Simulation summary

Q: What does r2SCAN+rVV10 give for amorphous Ge50Si14Se36 (remark: a learned potential made the glass; this method failed its lab check; its conductivities tend to be low)?
A: The Allen-Feldman thermal conductivity at 100 K is 0.205 W/(m K), the Allen-Feldman thermal conductivity at 150 K is 0.223 W/(m K), the Allen-Feldman thermal conductivity at 200 K is 0.232 W/(m K), the Allen-Feldman thermal conductivity at 250 K is 0.236 W/(m K), the Allen-Feldman thermal conductivity at 400 K is 0.240 W/(m K) and the Allen-Feldman thermal conductivity at 500 K is 0.242 W/(m K).

Task: estimate the DFT-r2SCAN result for O4SbSc (space group I41md).
Answer: bulk elastic modulus 192 GPa

Task: estimate the DFT-r2SCAN result for As4Rh6Yb (space group P-6m2).
Answer: average volume per atom 15.5 Å³/atom
Experiment gives it a volume of 15.35 Å³/atom (diffraction).

Q: What does DFT-PBEsol give for the (010) surface of Na3HoCl6 (space group P21/c) (7.2 Å film)?
A: The total magnetic moment per atom is 0.40 μ_B/atom.

Task: estimate the SevenNet-0 (machine-learned potential) result for CaCuGe (space group P63/mmc) (remark: doubtful: it relaxed to a cell whose proportions differ from the given one's by over 8%).
Answer: enthalpy of formation -0.46 eV per atom

Task: estimate the PET-OMat-S (machine-learned potential) result for FeLiMgO3 (space group Imm2) (uniaxial strain ∥ [001]: -1.5%).
Answer: average volume per atom 9.3 Å³/atom

Task: estimate the DFT-r2SCAN result for AcO6RhSb (space group P-31c).
Answer: n(Sb 5s) per atom summed over filled states 0.7, n(Sb 5p) per atom summed over filled states 1.0 and n(O 2p) per atom summed over filled states 4.8

Q: What does DFT-r2SCAN give for PtTa (space group Pmma) (remark: metallic, and in good metals electrons carry most of the heat)?
A: The electronic thermal conductivity LσT at 300 K (Wiedemann–Franz) is 33 W/(m K), the bulk-to-shear modulus ratio is 2.32, the longitudinal sound velocity is 4.64 km s⁻¹, the transverse wave speed cT is 2.43 km s⁻¹, the Debye-averaged speed of sound is 2.71 km s⁻¹, the Debye temperature is 319 K and the minimum lattice contribution to the thermal conductivity is 0.82 W/(m K).

Q: What does r2SCAN+D3(BJ)-ATM give for ScTiN (space group P-6m2) (on the lattice of ScZrN)?
A: The DOS within ~0.2 eV of EF is 0.555 states/eV per atom.

Q: What does DFT-HSE06 give for the AsCaO5Sc (110) surface (space group C2/c) (top layer O, then CaOAs, from the bulk band edges)?
A: The surface electron affinity χ is 3.18 eV.

Task: estimate the DFT-PBEsol result for FeNi4 (space group I4/m).
Answer: intrinsic resistivity at 300 K 2.3 μΩ-cm
In experiments on FeNi4 (Fm-3m), the resistivity is 16 μΩ cm.

Q: What does DFT-r2SCAN give for ordered CoAs0.5P0.5 (space group Pmn21)?
A: The avg. Bader vol. (Co) is 9.9 Å^3, the avg. Bader vol. (As) is 15.1 Å^3 and the avg. Bader vol. (P) is 14.0 Å^3.

Task: estimate the DFT-r2SCAN result for Al4N5Y (space group Cmc21).
Answer: average volume per atom 11.6 Å³/atom

Task: estimate the DFT-r2SCAN result for CCuFKO3 (space group Pmc21).
Answer: bulk-to-shear modulus ratio 2.52, longitudinal sound velocity 5.22 km s⁻¹, transverse wave speed cT 2.66 km s⁻¹, Debye-averaged speed of sound 2.98 km s⁻¹, Debye temperature 379 K and minimum lattice contribution to the thermal conductivity 1.1 W/(m K)

Q: What does HSEsol give for MgCrF5 (space group C2/c)?
A: The total magnetic moment per atom is 0.43 μ_B/atom.

Q: What does r2SCAN+rVV10 and r2SCAN give for AlBa3P3 (space group Cmce)?
A: The Frohlich constant for electrons is 1.54, the electron polaron binding energy is 44 meV, the polaron mass for electrons is 0.99 mₑ, the hole Fröhlich coupling constant is 1.75, the stabilisation energy of the hole polaron is 50 meV and the polaron-renormalized hole effective mass is 1.3 mₑ.

Task: estimate the r2SCAN+rVV10 with HSE06 band edges result for orthorhombic SiSe2 (100) grown on orthorhombic CaNb2O4 (010).
Answer: valence-band edge of SiSe2 above that of CaNb2O4 -2.25 eV and conduction-band edge of SiSe2 above that of CaNb2O4 -1.69 eV

Task: estimate the r2SCAN+rVV10 result for Ca2LaScSe4 (space group P2/m).
Answer: unscreened intraband plasma energy 3.70 eV, minimum unscreened plasma energy over polarizations 3.05 eV, energy of the lowest-lying plasmon 11.20 eV, solar-weighted absorptance of an optically thick sample 64 %, VLT (10 nm film) 80 % and width of the hyperbolic frequency range 0.00 eV

Task: estimate the HSE06+D3 result for Be4PoTe3 (space group Pmn21).
Answer: total magnetic moment per atom 0.00 μ_B/atom

Task: estimate the DFT-r2SCAN result for Ca2InGa6 (space group P-3m1).
Answer: avg. Bader vol. (Ca) 14.9 Å^3, avg. Bader vol. (In) 25.1 Å^3 and avg. Bader vol. (Ga) 21.9 Å^3

Q: What does DFT-r2SCAN give for As5SSc6 (space group C2/m)?
A: The unscreened intraband plasma energy is 3.39 eV, the energy of the lowest-lying plasmon is 0.82 eV, the width of the transparent region above the plasmon frequency is 0.00 eV, the solar-weighted absorptance of an optically thick sample is 60 %, the VLT (10 nm film) is 34 % and the width of the hyperbolic frequency range is 0.00 eV.

Task: estimate the SevenNet-0 (machine-learned potential) result for Al2Na5 (space group R-3m).
Answer: frequency of the lowest Γ-point optical mode (negative values denote imaginary frequencies) 51.10 1/cm

Q: What does DFT-HSE06 give for Ga3Mo3O11Tl (space group P63mc)?
A: The computed band gap is 2.25 eV.

Task: estimate the DD-RSH-CAM result for a V_N center in Mg3N4W (space group Pmn21) (site 2a: 0 0.14 0.6) (remark: further charges may be stable).
Answer: (2+/+) charge transition level above the VBM 1.12 eV, (2+/+) charge transition level below the CBM 4.45 eV, (+/0) charge transition level above the VBM 3.75 eV, (+/0) charge transition level below the CBM 1.82 eV, (0/-) charge transition level above the VBM 4.37 eV and (0/-) charge transition level below the CBM 1.20 eV